Calculated properties

With r²SCAN, we obtain for Nb4SnC2Te [P-6m2] an E above hull of 100 meV atom⁻¹, a crystal binding energy relative to isolated atoms of 6.27 eV/atom, a Fermi-level density of states of 0.50 per eV per atom, a γ_band of 9.36 mJ/(mol K²), a mass density of 8.22 g/cm³ and a ΔHf (incl. SOC) of -0.458 eV/atom.
With r2SCAN, harmonic, at constant volume, we obtain for TiNi [P31m] a constant-volume heat capacity at 298 K (r2SCAN, harmonic approximation) of 46.6 J/(mol K). In the lab, TiNi (phase not stated) shows a heat capacity of 46.75 J/(mol K) (298 K).
With PBEsol + spin-orbit coupling, we obtain for monoclinic PdBi2 a superconducting gap parameter Δ of 0.093 meV, a London magnetic penetration depth of 65 nm, a superconducting coherence length of 900 nm, an electronic heat capacity coefficient renormalised by electron-phonon coupling of 3.8 mJ/(K² mol of formula units), a Fermi-level density of states g(EF) summed over spin of 0.36 per eV per atom and a ħω_p of 3.7 eV. Measurements on it find a Sommerfeld coefficient of 3.6 mJ/(mol K²) (from the heat capacity, on a single crystal).
Calculations on YCu3O3 [P2/c] with PET-MAD, harmonic, at constant volume, on a structure that the potential relaxed and DFT didn't yield a constant-volume heat capacity CV at 298 K (MLIP, harmonic approximation) of 142.8 J/(mol K).
Calculations on MgScRh [P-62m] with PBEsol+DMFT yield an electronic specific-heat coefficient γ of 4.347 mJ/(mol K²).
With r²SCAN, we obtain for Ru4RhPt4 [I4/mmm] an E above hull of 11 meV atom⁻¹, a crystal binding energy relative to isolated atoms of 5.95 eV/atom, a Fermi-level density of states of 0.92 per eV per atom, a γ_band of 19.44 mJ/(mol K²), a mass density of 16.61 g/cm³ and a ΔHf (incl. SOC) of -0.026 eV/atom.
Calculations on NaRhUS3 [Cmcm] with r²SCAN yield an E above hull of 110 meV atom⁻¹, a crystal binding energy relative to isolated atoms of 4.78 eV/atom, a Fermi-level density of states of 0.35 per eV per atom, a γ_band of 4.98 mJ/(mol K²), a mass density of 6.08 g/cm³ and a ΔHf (incl. SOC) of -1.319 eV/atom.
Calculations on cubic Laves phase LuCo2 [Fd-3m] with r²SCAN yield an E above hull of 0.0 meV atom⁻¹, a crystal binding energy relative to isolated atoms of 4.79 eV/atom, a Fermi-level density of states of 1.10 per eV per atom, a γ_band of 7.80 mJ/(mol K²) and a mass density of 11.09 g/cm³. In the lab, it shows a Sommerfeld coefficient of 26.55 mJ/(mol K²) (zero field, at 0 K, low-temperature heat capacity).
Calculations on LiLu4Ge4 [Pnma] with r2SCAN, harmonic, at constant volume yield a constant-volume heat capacity at 298 K (r2SCAN, harmonic approximation) of 213.3 J/(mol K).
With PBEsol+DMFT, we obtain for TiTa4Fe5 [P4/mmm] (+1.2% biaxial strain in the (001) plane) an electronic specific-heat coefficient γ of 74.81 mJ/(mol K²).
With r2SCAN+rVV10, we obtain for SrCoSi [P4/nmm] an E above hull of 0.0 meV atom⁻¹, a crystal binding energy relative to isolated atoms of 4.34 eV/atom, a Fermi-level density of states of 0.47 per eV per atom, a γ_band of 3.33 mJ/(mol K²) and a mass density of 4.30 g/cm³.
Calculations on VW2Cr [P4/mmm] with r²SCAN yield an E above hull of 85 meV atom⁻¹, a crystal binding energy relative to isolated atoms of 6.01 eV/atom, a Fermi-level density of states of 0.45 per eV per atom, a γ_band of 4.24 mJ/(mol K²), a mass density of 13.92 g/cm³ and a ΔHf (incl. SOC) of 0.020 eV/atom.
Calculations on La4Ni2GaGe4 [C2/m] with r²SCAN yield an E above hull of 64 meV atom⁻¹, a crystal binding energy relative to isolated atoms of 4.73 eV/atom, a Fermi-level density of states of 0.50 per eV per atom, a γ_band of 12.9 mJ/(mol K²) and a mass density of 7.02 g/cm³.
With PBEsol+DMFT, we obtain for Ta4WCr3N4 [Amm2] (remark: doubtful: differences from other cells or methods may come from unequal k-meshes, smearings or other settings) an electronic specific-heat coefficient γ of 9.83 mJ/(mol K²).
With r²SCAN, we obtain for Au2Ga (Au → Pt substitution at 8 of 16 Au sites) (remark: it fails the test of stability) a volumetric change from elements to compound of -4.04 %, a heat of formation of -0.349 eV/atom and an energy relative to the lowest-energy decomposition products of 0.102 eV/atom.
Calculations on Cu2CdIn2Se5 [Cm] with r2SCAN+rVV10 yield an isochoric heat capacity CV at T = 50 K of 101 J/(mol K), an isochoric heat capacity CV at T = 100 K of 179 J/(mol K), an isochoric heat capacity CV at T = 200 K of 227 J/(mol K), an isochoric heat capacity CV at T = 298 K of 239 J/(mol K), an isochoric heat capacity CV at T = 600 K of 247 J/(mol K) and an isochoric heat capacity CV at T = 1000 K of 248 J/(mol K).
Calculations on V3Mn2Al [P4mm] with r²SCAN yield an E above hull of 82 meV atom⁻¹, a crystal binding energy relative to isolated atoms of 4.22 eV/atom, a Fermi-level density of states of 0.65 per eV per atom, a γ_band of 9.24 mJ/(mol K²) and a mass density of 5.94 g/cm³.
With r²SCAN, we obtain for Sc2Pt2Ga [Immm] an E above hull of 72 meV atom⁻¹, a crystal binding energy relative to isolated atoms of 5.60 eV/atom, a Fermi-level density of states of 0.51 per eV per atom, a γ_band of 6.05 mJ/(mol K²), a mass density of 10.06 g/cm³ and a ΔHf (incl. SOC) of -1.136 eV/atom.
Calculations on RhPt6Al [P4/mmm] with r²SCAN yield an E above hull of 38 meV atom⁻¹, a crystal binding energy relative to isolated atoms of 5.73 eV/atom, a Fermi-level density of states of 1.07 per eV per atom, a γ_band of 20.24 mJ/(mol K²), a mass density of 18.12 g/cm³ and a ΔHf (incl. SOC) of -0.331 eV/atom.
With r²SCAN, we obtain for B2 RhAl an isochoric heat capacity CV at T = 50 K of 6.2 J/(mol K), an isochoric heat capacity CV at T = 100 K of 22.0 J/(mol K), an isochoric heat capacity CV at T = 200 K of 38.8 J/(mol K), an isochoric heat capacity CV at T = 298 K of 44.2 J/(mol K), an isochoric heat capacity CV at T = 600 K of 48.4 J/(mol K) and an isochoric heat capacity CV at T = 1000 K of 49.4 J/(mol K).
Calculations on MgLaPd2Ge2(10-10) surface [P-3m1] (3.7 Å film) with PBEsol+DMFT yield an electronic specific-heat coefficient γ of 6.828 mJ/(mol K²).
With PBEsol+DMFT, we obtain for TaIrNiZn [I-4m2] an electronic specific-heat coefficient γ of 2.120 mJ/(mol K²).
Calculations on Mg4NiRh3 [R-3m] with r²SCAN yield an E above hull of 9 meV atom⁻¹, a crystal binding energy relative to isolated atoms of 3.87 eV/atom, a Fermi-level density of states of 0.45 per eV per atom, a γ_band of 8.56 mJ/(mol K²) and a mass density of 6.66 g/cm³.
With r²SCAN, we obtain for RbTcF8 [P4/nmm] an isochoric heat capacity CV at T = 50 K of 72 J/(mol K), an isochoric heat capacity CV at T = 100 K of 102 J/(mol K), an isochoric heat capacity CV at T = 200 K of 162 J/(mol K), an isochoric heat capacity CV at T = 298 K of 198 J/(mol K), an isochoric heat capacity CV at T = 600 K of 234 J/(mol K) and an isochoric heat capacity CV at T = 1000 K of 244 J/(mol K).
With r²SCAN, we obtain for Cs2NaAu3(CN)6 [P6_3/mmc] an isochoric heat capacity CV at T = 50 K of 149 J/(mol K), an isochoric heat capacity CV at T = 100 K of 223 J/(mol K), an isochoric heat capacity CV at T = 200 K of 313 J/(mol K), an isochoric heat capacity CV at T = 298 K of 353 J/(mol K), an isochoric heat capacity CV at T = 600 K of 392 J/(mol K) and an isochoric heat capacity CV at T = 1000 K of 418 J/(mol K).
With r²SCAN, we obtain for ZrMn5Ga7 [Imm2] an E above hull of 87 meV atom⁻¹, a crystal binding energy relative to isolated atoms of 3.45 eV/atom, a Fermi-level density of states of 0.43 per eV per atom, a γ_band of 13.3 mJ/(mol K²) and a mass density of 7.26 g/cm³.
With r²SCAN, we obtain for Li3PuN3 [I4/mmm] an E above hull of 0.0 meV atom⁻¹, a crystal binding energy relative to isolated atoms of 4.08 eV/atom, a Fermi-level density of states of 0.05 per eV per atom, a γ_band of 0.84 mJ/(mol K²), a mass density of 6.34 g/cm³ and a ΔHf (incl. SOC) of -0.941 eV/atom.
With PBEsol+DMFT, we obtain for Cs2RhI5 [P4/mmm] an electronic specific-heat coefficient γ of 8.720 mJ/(mol K²).
Calculations on Fe2Pd3Au [P4/mmm] with r²SCAN yield an E above hull of 18 meV atom⁻¹, a crystal binding energy relative to isolated atoms of 4.31 eV/atom, a Fermi-level density of states of 0.70 per eV per atom, a γ_band of 9.90 mJ/(mol K²), a mass density of 11.93 g/cm³ and a ΔHf (incl. SOC) of -0.131 eV/atom.
Calculations on Sr5Se4S [I4/mmm] with r2SCAN+rVV10 yield an isochoric heat capacity CV at T = 50 K of 98 J/(mol K), an isochoric heat capacity CV at T = 100 K of 188 J/(mol K), an isochoric heat capacity CV at T = 200 K of 231 J/(mol K), an isochoric heat capacity CV at T = 298 K of 241 J/(mol K), an isochoric heat capacity CV at T = 600 K of 247 J/(mol K) and an isochoric heat capacity CV at T = 1000 K of 249 J/(mol K).
Calculations on Ti2V5Mo4 [C2/m] with r²SCAN yield an E above hull of 45 meV atom⁻¹, a crystal binding energy relative to isolated atoms of 5.08 eV/atom, a Fermi-level density of states of 1.16 per eV per atom, a γ_band of 30.1 mJ/(mol K²) and a mass density of 7.58 g/cm³.
Calculations on SrSc2Ir9 [R-3m] with r²SCAN yield an E above hull of 97 meV atom⁻¹, a crystal binding energy relative to isolated atoms of 6.61 eV/atom, a Fermi-level density of states of 1.05 per eV per atom, a γ_band of 29.6 mJ/(mol K²), a mass density of 15.44 g/cm³ and a ΔHf (incl. SOC) of -0.471 eV/atom.